{"compound": "B1 LaAs", "method": "r2SCAN+rVV10", "entropy of lattice vibrations at 50 K [J/(mol K)]": 9.0, "entropy of lattice vibrations at 100 K [J/(mol K)]": 29.6, "entropy of lattice vibrations at 200 K [J/(mol K)]": 59.6, "entropy of lattice vibrations at 298 K [J/(mol K)]": 78.4, "entropy of lattice vibrations at 600 K [J/(mol K)]": 112.8, "entropy of lattice vibrations at 1000 K [J/(mol K)]": 138.2}
{"compound": "tetragonal MgPd2Te", "space_group": "P4/mmm", "method": "r²SCAN", "energy above the convex hull [meV atom⁻¹]": 148, "cohesion energy [eV/atom]": 3.54, "electronic DOS g(EF) [per eV per atom]": 0.30, "unrenormalized Sommerfeld coefficient γ0 [mJ/(mol K²)]": 2.88, "density [g/cc]": 8.59, "formation energy E_f calculated with spin–orbit coupling (SOC) [eV/atom]": -0.483}
{"compound": "TaNiSi", "space_group": "Pnma", "method": "r²SCAN", "energy above the convex hull [meV atom⁻¹]": 0.0, "cohesion energy [eV/atom]": 6.47, "electronic DOS g(EF) [per eV per atom]": 0.53, "unrenormalized Sommerfeld coefficient γ0 [mJ/(mol K²)]": 3.72, "density [g/cc]": 11.19, "formation energy E_f calculated with spin–orbit coupling (SOC) [eV/atom]": -0.714}
{"compound": "monoclinic Sc4PSeS2", "space_group": "P2/m", "method": "r²SCAN", "energy above the convex hull [meV atom⁻¹]": 21, "cohesion energy [eV/atom]": 5.47, "electronic DOS g(EF) [per eV per atom]": 0.45, "unrenormalized Sommerfeld coefficient γ0 [mJ/(mol K²)]": 8.48, "density [g/cc]": 3.94}
{"compound": "beta-Ga2O3", "expt.": "linear thermal expansion coefficient 3.65 10⁻⁶/K (295 K, powder X-ray diffraction), heat capacity 92.05 J/(mol K) (β, 300.79 K, corrected for impurities), standard entropy 20.23 cal/(mol K) (298 K)", "method": "r²SCAN", "directionally averaged linear coefficient of thermal expansion (CTE) at 300 K [10⁻⁶/K]": 4.605, "mode-averaged Grüneisen parameter at T = 300 K": 0.877, "constant-pressure heat capacity (Cp) at 300 K [J/(mol K)]": 91.70, "S_298.15 [J/(mol K)]": 85.95}
{"compound": "amorphous C:H (66.7 at.% C and 33.3 at.% H, ρ = 1.8 g/cm³)", "method": "r2SCAN+rVV10", "remark": "a learned potential made the glass", "phonon entropy at 300 K [k_B per atom]": 0.678, "E_ZPE [meV atom⁻¹]": 213}
{"compound": "trigonal Pd2SnSe3", "space_group": "P-3m1", "method": "r²SCAN", "energy above the convex hull [meV atom⁻¹]": 52, "cohesion energy [eV/atom]": 3.55, "electronic DOS g(EF) [per eV per atom]": 0.74, "unrenormalized Sommerfeld coefficient γ0 [mJ/(mol K²)]": 10.44, "density [g/cc]": 7.41, "formation energy E_f calculated with spin–orbit coupling (SOC) [eV/atom]": -0.375}
{"compound": "Ba2Mg3F10", "space_group": "C2/m", "method": "r²SCAN", "Cv(50 K) [J/(mol K)]": 60, "Cv(100 K) [J/(mol K)]": 153, "Cv(200 K) [J/(mol K)]": 270, "Cv(298 K) [J/(mol K)]": 318, "Cv(600 K) [J/(mol K)]": 358, "Cv(1000 K) [J/(mol K)]": 369}
{"compound": "amorphous Si–Al–B–O–N (23 at.% Si, 9.9 at.% Al, 8.2 at.% B, 30 at.% O and 28.8 at.% N)", "method": "r2SCAN+rVV10", "remark": "a learned potential made the glass", "phonon entropy at 300 K [k_B per atom]": 1.41, "E_ZPE [meV atom⁻¹]": 110}
{"compound": "tetragonal La2AgIn", "space_group": "P4/mmm", "method": "r²SCAN", "energy above the convex hull [meV atom⁻¹]": 18, "cohesion energy [eV/atom]": 3.73, "electronic DOS g(EF) [per eV per atom]": 0.82, "unrenormalized Sommerfeld coefficient γ0 [mJ/(mol K²)]": 7.72, "density [g/cc]": 7.08}
{"compound": "tetragonal YbTaRu2", "space_group": "P4/mmm", "method": "r²SCAN", "energy above the convex hull [meV atom⁻¹]": 0.0, "cohesion energy [eV/atom]": 6.05, "electronic DOS g(EF) [per eV per atom]": 1.10, "unrenormalized Sommerfeld coefficient γ0 [mJ/(mol K²)]": 10.40, "density [g/cc]": 13.42, "formation energy E_f calculated with spin–orbit coupling (SOC) [eV/atom]": -0.440}
{"compound": "NiAl", "method": "r²SCAN", "excess volume relative to the pure elements [%]": -11.2, "formation enthalpy [kJ/mol]": -130.6, "E_hull (compound itself excluded from the hull) [kJ/mol]": -11.0}
{"compound": "monoclinic KLi3Fe(C2O4)3", "space_group": "C2/c", "method": "r2SCAN+U", "entropy of lattice vibrations at 50 K [J/(mol K)]": 46, "entropy of lattice vibrations at 100 K [J/(mol K)]": 131, "entropy of lattice vibrations at 200 K [J/(mol K)]": 290, "entropy of lattice vibrations at 298 K [J/(mol K)]": 419, "entropy of lattice vibrations at 600 K [J/(mol K)]": 708, "entropy of lattice vibrations at 1000 K [J/(mol K)]": 964}
{"compound": "orthorhombic Ti3GaO", "space_group": "Cmcm", "system": "(110) slab, film thickness 8.9 Å", "method": "PBEsol+DMFT", "γ [mJ/(mol K²)]": 16.790}
{"compound": "MoFe3", "space_group": "Fm-3m", "method": "r²SCAN", "energy above the convex hull [meV atom⁻¹]": 118, "cohesion energy [eV/atom]": 4.79, "electronic DOS g(EF) [per eV per atom]": 0.59, "unrenormalized Sommerfeld coefficient γ0 [mJ/(mol K²)]": 5.56, "density [g/cc]": 8.69}
{"compound": "Ta14W", "space_group": "P42/mnm", "method": "r²SCAN", "energy above the convex hull [meV atom⁻¹]": 2, "cohesion energy [eV/atom]": 7.98, "electronic DOS g(EF) [per eV per atom]": 0.64, "unrenormalized Sommerfeld coefficient γ0 [mJ/(mol K²)]": 22.5, "density [g/cc]": 16.45, "formation energy E_f calculated with spin–orbit coupling (SOC) [eV/atom]": -0.025}